Compound	Space group	Case	lab value	Method	Remark	Result
titanium(II) selenide	Pnma	-	a = 6.462, b = 3.494, c = 6.222 Å (X-ray diffraction, on the paper's own axes)	r²SCAN	-	unit cell dimension a 6.466 Å; b 3.481 Å; cell parameter along the c axis 6.239 Å; volumetric mass density 6.000 g cm⁻³; average nearest-neighbor distance 2.535 Å; shortest Se–neighbor distance in the first coordination shell 2.535 Å
BiFeF6	R-3	-	-	r2SCAN+U	-	heat of formation -2.58 eV atom⁻¹
Cu16InAl15Se24S8	P1	gap: own, wavelength: 589, thickness: 500	-	r2SCAN with independent particles and B3LYP's gap, where absorption reaches 1 per μm	-	photon energy at which the absorption coefficient reaches 1 μm⁻¹ 2.61 eV
calcium niobium oxide (Ca6NbO8)	Fm-3m	-	-	r²SCAN	-	maximum local moment m_max 0.43 μ_B; magnetization 0.00 T; energy of the lowest non-ferromagnetic order relative to the ferromagnetic state -1 meV per magnetic atom
Cs2GaH3P4O14	P21/c	(001) surface, ending in O over H, from the bulk band edges	-	HSE	-	E_vac − E_CBM -0.16 eV
chalcopyrite beryllium silicon nitride	-	temperature: 300, grain: 20, mass of: Be, mass: 28.1	-	Boltzmann equation in r2SCAN, with Be's mass set to 28.1	-	average lattice thermal conductivity at room temperature (BTE, r2SCAN) with the atomic mass of one element changed 99.86 W/m·K; maximum directional κL at room temperature from the r2SCAN phonon Boltzmann transport equation with one element's mass modified 111.75 W/m·K; lattice thermal conductivity along the least conductive direction at room temperature (BTE, r2SCAN, one element's atomic mass modified) 93.92 W/m·K; κ_lat anisotropy ratio (max/min) at room temperature from the r2SCAN phonon BTE with mass substitution on a single element 1.19; orientationally averaged lattice thermal conductivity κl at room temperature with monoisotopic elements and mass substitution on one species (Peierls–Boltzmann equation, r2SCAN) 100.70 W/m·K; mean phonon Γ/ω at room temperature (r2SCAN BTE, atomic mass of one species altered) 0.38 %
La4Si2O7Se3	I41/amd	Se vacancy, site 4a at 0 0.75 0.12, in the growth that favours it most	-	r2SCAN with HSE06 band edges	further charges may be stable	formation energy in the +2 charge state with the Fermi level at the valence band maximum -2.20 eV; formation energy in the +1 charge state with the Fermi level at the valence band maximum -0.19 eV; formation energy in the 0 charge state with the Fermi level at the valence band maximum 2.61 eV
tetragonal BAsO4(100) with a cubic TaC(100) overlayer	-	-	-	r2SCAN+rVV10	-	shortest distance across the interface 1.99 Å; interfacial dipole energy -2.53 eV